First-principles data

r2SCAN predicts that hafnium silicate with a crystalline Hf3Zr overlayer, with 4.5 O/nm² at the interface (remark: a learned potential made the glass) has a Φ_m of the separated electrode of 3.840 eV and a work per unit area to separate the interface without relaxation of 2.102 J/m^2.
r2SCAN predicts that ordered AuIn0.5Al1.5 (space group P-4m2, no. 115) has a CIELAB lightness of 64, a CIELAB a* (+ red, − green) of 21, a CIELAB b* of -18 and a chroma C* of 28.
r2SCAN with spin–orbit coupling gives BaCuBi (space group P63/mmc) (remark: The undoped crystal's own electrons and holes change the coefficient by 10 μV/K or more up to 10²⁰ per cm³ at 300 K, up to 10²⁰ at 600 K and up to 10²⁰ at 900 K, and the second set's often at heavier doping and lower temperature too. Those values, of which some even have their sign reversed, hang on the overlap, and on giving electrons and holes the same relaxation time. r2SCAN can close a real gap) a conductivity-to-relaxation-time ratio (undoped, a direction, 300 K) of 17 ×10¹⁸ per Ω m s, a conductivity-to-relaxation-time ratio (undoped, a direction, 600 K) of 20 ×10¹⁸ per Ω m s, a conductivity-to-relaxation-time ratio (undoped, a direction, 900 K) of 25 ×10¹⁸ per Ω m s, an intrinsic σ/τ along c at 300 K of 4.2 ×10¹⁸ per Ω m s, an intrinsic σ/τ along c at 600 K of 5.1 ×10¹⁸ per Ω m s and an intrinsic σ/τ along c at 900 K of 6.2 ×10¹⁸ per Ω m s.
r2SCAN+rVV10 predicts that Rb2SrInSb2 (space group Ibam) has a Fermi-level density of states g(E_F) in the presence of SOC of 0.28 per eV per atom.
HSE06+BSE gives ZnTiF6 (space group C2/m, no. 12) a lowest direct exciton binding energy of 2.641 eV, an excitation energy of the lowest-lying bright excitonic state of 4.628 eV and a n_BSE(589 nm) of 1.659.
r2SCAN predicts that NaBiGeO4 (space group Pnma, no. 62) has a heat of formation of -1.71 eV atom⁻¹.
r2SCAN+rVV10 gives CaCdF4 (space group I41/amd, no. 141) a theoretical energy gap of 5.13 eV.
r2SCAN with spin–orbit coupling predicts that FePdAu (space group I4mm, no. 107) has a total spin magnetisation (μ₀M_spin) of 0.93 T.
HSE06 with spin–orbit coupling gives the AlxGa1−xSb (x = 0.1875)–AlAs1−xSbx (x = 0.9375) heterointerface on a (001) GaSb substrate a conduction band offset of the second layer with respect to the first layer of 0.296 eV, a valence band offset of the first layer with respect to the second layer of 0.406 eV, a theoretical band gap E_g of the first layer of 0.800 eV and a theoretical band gap E_g of the second layer of 1.502 eV.
PBEsol+DMFT predicts that Sr3Mg2CoO6 (space group C2, no. 5) has a maximum long-time d-shell magnetic moment in the paramagnetic phase of 2.842 μB and a maximum equal-time d-shell moment of 2.873 μB.
LDA predicts that TaAu5 (space group Amm2) has a DOS near E_F (about ±0.4 eV) of 0.513 states/eV per atom.
r2SCAN gives SrMg5Sb4 (space group P-3m1, no. 164) an elastic Debye temperature θ_D of 245.5 K.
r2SCAN predicts that Au3Sn2Sb (space group C2/c, no. 15) has an unscreened plasma frequency of 4.37 eV, an rms electron group velocity at E_F of 7.11 ×10⁵ m/s, a λ × ρ_0 of 19.4 ×10⁻¹⁶ Ω m², a min. plasma freq. of 3.61 eV, a highest plasma frequency ω_p in any direction of 4.94 eV and a product of bulk resistivity and mean free path (ρ_0λ) along the optimal axis of 16.0 ×10⁻¹⁶ Ω m².
r2SCAN predicts that ZnGeN2 (space group P21/c, no. 14) has an upper limit of the phonon spectrum of 817 cm⁻¹, a highest Γ-point LO phonon wavenumber of 817 cm⁻¹, an average phonon wavenumber of 408 cm⁻¹, a Debye temperature from the mean phonon frequency of 782 K, a largest phonon DOS gap of 45 cm⁻¹ and an energy of zero-point lattice vibrations of 75.8 meV atom⁻¹.
r2SCAN predicts that Cu2GaTeS2 (space group Cc, no. 9) has an elastic stiffness constant C44 of 22.3 GPa, an elastic stiffness constant C55 of 24.9 GPa, an elastic stiffness constant C66 of 32.3 GPa, an elastic stiffness constant C15 of 10.2 GPa, an elastic stiffness constant C25 of -10.8 GPa and an elastic stiffness constant C35 of 0.5 GPa.
r2SCAN+rVV10 predicts that YInSe3 (space group Cmc21, no. 36) has an exfoliation energy of 15.7 meV/Å^2.
r2SCAN+rVV10 predicts that hexagonal Nb2AlC(0001) on top of tetragonal copper zinc germanium selenide (101) (remark: this method failed a lab check: work of separation) has a W_sep of 3.45 J/m^2.
r2SCAN predicts that Ba3ScN3 (space group C2/m, no. 12) has a heat of formation of -0.96 eV atom⁻¹.
r2SCAN gives the (Zr(Hf) + Ba(Hf)) complex in m-HfO2 a binding energy (Ba(Hf)⁻² + Zr(Hf)⁰ -> (Ba(Hf)–Zr(Hf))⁻², positive means attraction) of 0.04 eV.
r2SCAN+rVV10 gives polar orthorhombic hafnia-type hafnium oxide (210) covered by potassium(110) (remark: this method failed a lab check: a work of adhesion's change between two substrates) a W_sep of 0.80 J/m^2, a work of adhesion (capped at twice the metal surface energy) of 0.26 J/m^2 and a Young contact angle θ_Y of 0 deg.
r2SCAN predicts that sulvanite Cu3NbTe4 (space group P-43m, no. 215) has a powder SHG coefficient of 29.8 pm/V, a largest second-harmonic generation d coefficient for all-parallel polarisations of 40.7 pm/V, a refractive index of 3.066 and a nonlinear optical Miller delta δ_M of 0.050 pm/V.
PBEsol+DMFT gives Pt2Co3 (space group R-3m, no. 166) a theoretical energy gap of 0.00 eV.
r2SCAN gives In4GeS4 (space group Pa-3, no. 205) a pressure derivative of the highest mode frequency of 7.1 cm-1/GPa, a Grüneisen parameter of the highest-frequency mode of 0.71, a lowest mode gamma of vibrations at 50 cm-1 or higher of -0.4 and a bulk modulus of 33 GPa.
r2SCAN gives BGO (Bi4Ge3O12) a volume per atom of 15.4 A^3/atom. Experiment gives it a volume of 15.34 Å³/atom (diffraction).
r2SCAN+rVV10 gives RbCaBrCl2 (space group P4mm, no. 99) a number of electrons in occupied 4p states per Rb atom of 6.0, a rubidium 4p band centre (filled states only, valence band top at zero) of -9.02 eV, a number of electrons in occupied 4p states per Br atom of 5.8, a bromine 4p band centre (filled states only, valence band top at zero) of -0.81 eV, a number of electrons in occupied 3p states per Cl atom of 5.8 and a chlorine 3p band centre (filled states only, valence band top at zero) of -1.26 eV.
r2SCAN gives SrScMg2In4 (space group R-3m, no. 166) an unscreened Drude plasma energy of 3.53 eV, a lowest of the three principal unscreened plasma energies of 3.04 eV, an energy of the lowest plasmon mode of 11.13 eV, a −ε′/ε″ (633 nm) of 0.02, a percentage of solar radiation absorbed by an opaque slab of 39 % and a luminous transmittance T_lum for a 10 nm thin film of 18 %.
r2SCAN predicts that Eu2Co12P7 (space group P-6, no. 174) has a D(E_F) of 0.41 per eV per atom.
r2SCAN gives Cu2Bi2HfO4SeS (space group Cmcm) (remark: doubtful: the cell and its end members may not have kept one structure) an enthalpy of mixing ΔH_mix from the I4/mmm end members Cu2Bi2HfO4Se2 and Cu2Bi2HfO4S2 of 2.953 meV atom⁻¹.
r2SCAN+rVV10 gives Cs3Sb2Br9 (space group P-3m1) a per-axis rms displacement of Cs atoms from equilibrium at 298 K of 0.202 Å, a per-axis rms displacement of Sb atoms from equilibrium at 298 K of 0.134 Å and a per-axis rms displacement of Br atoms from equilibrium at 298 K of 0.198 Å.
r2SCAN predicts that rhombohedral KNbO3(10-11) (space group R3m, no. 160) (remark: may be polar) has a surface energy γ of 0.91 J/m^2.
r2SCAN gives EuBi2O4I(001) (space group P4/mmm, no. 123) (top layer half a layer of I, then Bi) a Δz of surface I (positive away from the slab center) of -0.17 Å.
r2SCAN with HSE06 band edges predicts that the point defect Co(Si) in HP3-SiS2 (defect formation energy minimized over growth conditions) has a formation energy with the Fermi level at midgap of 1.26 eV.